Calculations on Cs3IO5 [Cmcm] with HSE yield a volume of 23 A^3/atom.
Experiment gives La2CCl (R-3m) a volume of 23.54 Å³/atom (diffraction). Calculations on La2CCl [R-3m] with r²SCAN yield a volume of 24 A^3/atom.
With MACE-MPA-0 (machine-learned potential), we obtain for ordered Si0.5Ge0.5O2 [Cmmm] a volume of 9 A^3/atom.
With r²SCAN, we obtain for Y3Os8B6 [Fmmm] a volume of 14 A^3/atom.
With MACE-MPA-0 (machine-learned potential), we obtain for ZrTi2TaN4 [P4mm] a volume of 11 A^3/atom.
With r2SCAN+rVV10, we obtain for cadmium tellurite [Pnma] a volume of 14 A^3/atom.
Experiment gives ZnSe (F-43m) a volume of 22.76 Å³/atom (diffraction). Calculations on zinc-blende ZnSe [F-43m] with PET-OMat-S (machine-learned potential) yield a volume of 24 A^3/atom.
Calculations on CaMgP2Se6 [R3] with HSE06+D3 yield a volume of 24 A^3/atom.
With PET-OMat-S (machine-learned potential), we obtain for YBi2O4F [P4/mmm] a volume of 16 A^3/atom.
With r²SCAN, we obtain for MgMnN2 [R-3m] a volume of 9 A^3/atom.
With r2SCAN+D4, we obtain for BiSbSe3 [Pmn21] a volume of 30 A^3/atom.
Calculations on KAgS [Pnma] with HSEsol yield a volume of 31 A^3/atom.
When NdN (Fm-3m) is measured, the volume is 16.58 Å³/atom (diffraction). With r²SCAN, we obtain for neodymium(III) nitride [Fm-3m] a volume of 17 A^3/atom.
With r²SCAN, we obtain for divanadium hydride [I41/amd] a volume of 9 A^3/atom.
When unstrained SrC2 (I4/mmm) is measured, the volume is 19.09 Å³/atom (diffraction). With GGA-PBE, we obtain for tetragonal strontium acetylide (uniaxial strain ∥ [001]: +3%) a volume of 20 A^3/atom.
Calculations on AlCu3 [P-6m2] with RPBE yield a volume of 13 A^3/atom.